{"formula": "ZrCrCoO5", "sg": "P4/nmm, #129", "xc": "r2SCAN+U", "computed energy gap [eV]": 0.69}
{"formula": "NiTc3P4", "sg": "Pm, #6", "xc": "r²SCAN", "computed energy gap [eV]": 0.00}
{"formula": "La5Si2Bi2", "sg": "Cmce, #64", "xc": "r2SCAN+rVV10", "computed energy gap [eV]": 0.00}
{"formula": "Tm2NdCs3Se6", "sg": "C2/m, #12", "xc": "HSE", "remark": "4f levels left out", "computed energy gap [eV]": 2.57}
{"formula": "PbNaSb", "sg": "P63mc, #186", "xc": "sX-LDA", "computed energy gap [eV]": 0.00}
{"formula": "PbSi2C2", "sg": "R3m, #160", "xc": "HSE", "computed energy gap [eV]": 0.00}
{"formula": "InAlTe3", "sg": "R3m, #160", "xc": "r²SCAN", "computed energy gap [eV]": 1.14}
{"formula": "Nb4SiC2P", "sg": "P-6m2, #187", "xc": "r²SCAN", "computed energy gap [eV]": 0.00}
{"formula": "Cm2Se2S", "sg": "Cmcm", "xc": "r2SCAN+rVV10", "computed energy gap [eV]": 0.55}
{"formula": "Bi2SnHg", "sg": "Pmmn, #59", "xc": "r2SCAN+rVV10", "computed energy gap [eV]": 0.00}
{"formula": "Ga5IrHf", "sg": "P4/mmm, #123", "xc": "HSE", "computed energy gap [eV]": 0.00}
{"formula": "Ba2ScNbO6", "sg": "Amm2", "case": "-4.5% biaxial strain in the (010) plane", "xc": "LDA", "computed energy gap [eV]": 0.91}
{"formula": "Hf9Mo4Si", "sg": "P63/mmc", "xc": "r²SCAN", "computed energy gap [eV]": 0.00}
{"formula": "yttrium niobate (YNbO4)", "sg": "C2/m, #12", "xc": "GAM", "computed energy gap [eV]": 3.34, "observed": "YNbO4 (C2/c): band gap = 4.1 eV (powder, absorption edge and luminescence excitation)"}
{"formula": "UCuLiTe3", "sg": "P21/m, #11", "xc": "r2SCAN+rVV10", "computed energy gap [eV]": 0.00}
{"formula": "Sn0.5Ge0.5S", "sg": "Pnma, #62", "case": "disordered solid solution", "xc": "HSE", "computed energy gap [eV]": 1.48}
{"formula": "In2GeTe4", "sg": "I-4, #82", "xc": "r2SCAN+rVV10", "computed energy gap [eV]": 0.75}
{"formula": "Ti4Ca3SrO12", "sg": "Pm, #6", "xc": "HSE", "computed energy gap [eV]": 3.86}
{"formula": "Rh2Mg3Sr4", "sg": "C2/m, #12", "xc": "r²SCAN", "computed energy gap [eV]": 0.00}
{"formula": "GaNi2P", "sg": "P21/c, #14", "xc": "HSE", "computed energy gap [eV]": 0.00}
{"formula": "Bi2CaO4", "sg": "C2/m, #12", "xc": "GW (G0W0@r2SCAN)", "computed energy gap [eV]": 3.23}
{"formula": "Lu2Cu2SrPbSe6", "sg": "Amm2", "xc": "HISS", "computed energy gap [eV]": 2.48}
{"formula": "HfBi2S5", "sg": "Cmcm, #63", "xc": "r2SCAN+rVV10", "computed energy gap [eV]": 1.70}
{"formula": "Sn2CuBa2F14", "sg": "C2/c, #15", "xc": "HSE", "computed energy gap [eV]": 5.27}